Simulation summary

[HSE06] RhSbV (F-43m, no. 216), under 2.5 GPa pressure: volume = 18.4 Å³/atom
[r2SCAN] CrTiSi3C5 (P3m1), +0.5% biaxial strain in the (0001) plane: volume = 11.2 Å³/atom
[r2SCAN+rVV10] KNa2Np3Se6 (C2/m): volume = 28.1 Å³/atom
[r2SCAN] SrNi4P2 (Cmmm): volume = 14.9 Å³/atom
[r2SCAN+rVV10] AgIn5S8 (F-43m, no. 216): volume = 22.7 Å³/atom
[SevenNet-l3i5 (machine-learned potential)] Ba4CoGa8Ni3 (Cm, no. 8): volume = 22.6 Å³/atom
[r2SCAN] NdO6Sc2Y (Pm, no. 6): volume = 12.9 Å³/atom
[r2SCAN] Co2Rh3V3 (Pmmm, no. 47): volume = 12.7 Å³/atom
[r2SCAN] Hg5W18O54 (P-62m): volume = 14.2 Å³/atom
[PBEsol] C3Mo2NbW3 (P3m1, no. 156): volume = 12.5 Å³/atom
[r2SCAN] FeMn3P2 (Pmc21, no. 26): volume = 12.1 Å³/atom
[r2SCAN] RuAl2 (I4/mmm): volume = 13.7 Å³/atom
[PET-OMat-S (machine-learned potential)] ordered SrNi2Mg1.5Zn1.5 (P6/mmm, no. 191): volume = 18.9 Å³/atom
[vdW-DF3-opt2] CuLaS2 (R-3m, no. 166): volume = 29.1 Å³/atom [measured: CuLaS2 (P21/c): volume = 20.86 Å³/atom (diffraction)]
[HSE06] WRh2 (Immm): volume = 14.2 Å³/atom
[rev-vdW-DF2] GeS3Sn (P21/c, no. 14): volume = 24.5 Å³/atom [measured: volume = 24.47 Å³/atom (diffraction)]
[r2SCAN+rVV10] Gd8CrTe13Cl (Cmc21): volume = 28.9 Å³/atom [measured: volume = 28.62 Å³/atom (153 K, diffraction)]
[r2SCAN+U] CaThF6 (P321): volume = 13.0 Å³/atom
[r2SCAN] AgLaZn2 (R3m, no. 160): volume = 21.9 Å³/atom
[r2SCAN+rVV10] rock-salt calcia (Fm-3m, no. 225), uniaxial [110] strain of +2.4%: volume = 14.0 Å³/atom [measured: unstrained CaO (Fm-3m): volume = 13.95 Å³/atom (298 K, diffraction)]
[r2SCAN] Al8Cr2Cu3Mn6Si10 (I4/mmm, no. 139): volume = 12.0 Å³/atom
[r2SCAN] NbO6PbV (P3, no. 143): volume = 13.7 Å³/atom
[r2SCAN+rVV10] C13H15N3O2S (P-1): volume = 9.3 Å³/atom
[r2SCAN+U+rVV10] CuMn2O6 (P-31m, no. 162): volume = 9.3 Å³/atom